Task: estimate the r²SCAN result for holes trapped by the film itself in amorphous germanium-oxygen (33.3 at.% Ge and 66.7 at.% O) (mean over sites) (remark: the same calculation in HSE06 failed its lab check; a learned potential made the glass).
Answer: (+1/+2) CTL above the VBM -0.22 eV, (0/+1) CTL above the VBM -0.19 eV and (0/+2) CTL above the VBM -0.20 eV

Q: What does r2SCAN+rVV10 with HSE06 band edges give for Ti vacancy in ZrTiS4 in C2/m (in the growth that favours it most) (remark: further charges may be stable)?
A: The defect formation energy with EF halfway between the VBM and CBM is 2.74 eV.

Measurements on Ba (Im-3m) find a longitudinal speed of sound of 2080 m/s (bcc, 293 K), a transverse speed of sound of 1.28 km/s and a Debye temperature of 111 K (calorimetric).
Q: What does r²SCAN give for barium (Ba) in Im-3m (remark: metallic, and in good metals electrons carry most of the heat)?
A: The electronic thermal conductivity κe at 300 K estimated using the Wiedemann-Franz law is 30 W/m-K, the Pugh's ductility index (B/G) is 1.43, the vl is 2.16 km/s, the shear sound velocity is 1.30 km/s, the average elastic wave velocity vm is 1.44 km/s, the Debye temp. is 106 K and the glass limit of κ_lat is 0.16 W/m-K.

Q: What does r²SCAN give for selenium dioxide (SeO₂) in P4₂/mbc?
A: The net magnetic moment μ is 0.00 μB/atom.

Q: What does LDA give for Ru on the Fe site in UFe₂P₂ in I4/mmm (1 in 10) (remark: doubtful)?
A: The ΔE_sub is 0.63 eV.

Q: What does r²SCAN give for Np₂Zr₂O₅Se₂ in I4/mmm?
A: The E_form is -3.17 eV per atom.

Task: estimate the HSE06 result for Hf4VCN4 in I4mm.
Answer: highest spin magnetic moment among all atomic sites 2.309 Bohr magnetons

Q: What does PET-MAD-S 1.6 (machine-learned potential) give for Al₅PAs₄ in Imm2?
A: The lowest zone-centre optic mode frequency (negative when imaginary) is 77.98 cm^-1, the lattice thermal conductivity at 300 K, averaged over x, y and z is 50.51 W/m-K and the direction-averaged lattice contribution to the thermal conductivity at 300 K with every element isotopically pure is 50.51 W/m-K.

Q: What does r²SCAN give for VCr₃Pd₁₂ in P4/mmm?
A: The 3d-projected electron count per V site in the occupied bands is 3.7, the mean energy of the filled vanadium 3d states measured from the Fermi level is -1.99 eV, the 3d-projected electron count per Cr site in the occupied bands is 4.8, the mean energy of the filled chromium 3d states measured from the Fermi level is -1.82 eV, the 4d-projected electron count per Pd site in the occupied bands is 9.3 and the mean energy of the filled palladium 4d states measured from the Fermi level is -2.89 eV.

Task: estimate the r2SCAN+rVV10 with HSE06 band edges result for CaMg₂Sb₂ (10-11) covered by BaNiO₃ (10-10).
Answer: valence band lineup (film measured from the substrate) -2.94 eV and conduction band lineup (film measured from the substrate) -0.92 eV

Q: What does r²SCAN give for La₂RhSi₃ in P6/mmm?
A: The E_form is -0.99 eV per atom.

Q: What does r2SCAN with HSE06's shift give for amorphous Ge–As–Se (21 at.% Ge, 48 at.% As and 31 at.% Se) (remark: a learned potential made the glass; this method failed a lab check: Tauc gap, between like materials)?
A: The calculated optical band gap Eg from the Tauc plot is 1.143 eV.